Computed values

Calculations on L10 PdAg with r²SCAN yield a formation energy of -0.06 eV/atom.

With r²SCAN, we obtain for orthorhombic Pb2BiF11 (Ibam, No. 72) a formation energy of -2.21 eV/atom.

Calculations on rhombohedral CoPbF6 (R-3, No. 148) with r²SCAN yield a formation energy of -2.18 eV/atom.

Calculations on monoclinic RbNa2SbSeS3 (Cm, No. 8) with PET-OMAD-S+D3(BJ) (machine-learned potential) yield a formation energy of -0.89 eV/atom.

Calculations on beta-oxalic acid (C2H2O4) with r²SCAN+rVV10 yield a formation energy of -1.08 eV/atom. As measured, it has a formation enthalpy of -827.5 kJ/mol (powder, 298.15 K, solution calorimetry).

Calculations on AgZn2InO4 (I-42m) with SevenNet-0+D3(BJ) (machine-learned potential) yield a formation energy of -1.15 eV/atom.

With r²SCAN, we obtain for LiGaCl4 (I-4) a formation energy of -1.61 eV/atom.

With r²SCAN, we obtain for dmitryivanovite (CaAl2O4) a formation energy of -3.32 eV/atom. Experimentally, it has a formation enthalpy of -556.18 kcal/mol, or -3.4455 eV/atom (298 K).

Calculations on NiAs-type FeSb with r²SCAN yield a formation energy of 0.09 eV/atom. Experiment gives it a formation enthalpy of -10 kJ/mol, or -0.052 eV/atom.

With r²SCAN, we obtain for Y6RhAu5 (Immm) a formation energy of -0.90 eV/atom.

Calculations on La12InSi5 (Immm) with r²SCAN yield a formation energy of -0.57 eV/atom.

Calculations on monoclinic FrAgTl (P21/m, No. 11) with r²SCAN yield a formation energy of -0.04 eV/atom.

Calculations on trigonal In2B4P3Sb3 (P3m1, No. 156) with HSE06 (remark: doubtful: it includes the strain energy of another functional's geometry) yield a formation energy of 0.14 eV/atom.

Calculations on Mg2Se3O8 (C2/c) with r²SCAN yield a formation energy of -1.54 eV/atom.

With r²SCAN+U+rVV10, we obtain for CoSnO4 (Pnma) a formation energy of -1.37 eV/atom.

With MACE-MPA-0 (machine-learned potential), we obtain for orthorhombic ordered Al0.5Ga0.5 (Amm2, No. 38) a formation energy of 0.04 eV/atom.

With vdW-DF2, we obtain for monoclinic Co4Ni3Cu (P2/m, No. 10) (remark: doubtful: it includes the strain energy of another functional's geometry) a formation energy of 0.14 eV/atom.

Calculations on monoclinic La7NiRh4 (Cm, No. 8) with r²SCAN yield a formation energy of -0.60 eV/atom.

Calculations on monoclinic InAl3Ga2N6 (Cm, No. 8) with optB88-vdW (remark: doubtful: it includes the strain energy of another functional's geometry) yield a formation energy of -1.07 eV/atom.

Calculations on orthorhombic Al6AsS4 (Cmcm, No. 63) with HSE06 (remark: doubtful: it includes the strain energy of another functional's geometry) yield a formation energy of -0.46 eV/atom.

With r²SCAN, we obtain for orthorhombic Y5RhAu2 (Pbam, No. 55) a formation energy of -0.74 eV/atom.

With PBEsol, we obtain for rhombohedral ZnY2GeO6 (R-3, No. 148) a formation energy of -2.61 eV/atom.

Calculations on tetragonal La5Si3 (I4/mcm, No. 140) with PBE0 yield a formation energy of -0.70 eV/atom.

With HSE06, we obtain for monoclinic BaSn5Te6 (C2/m, No. 12) (remark: doubtful: it includes the strain energy of another functional's geometry) a formation energy of -0.53 eV/atom.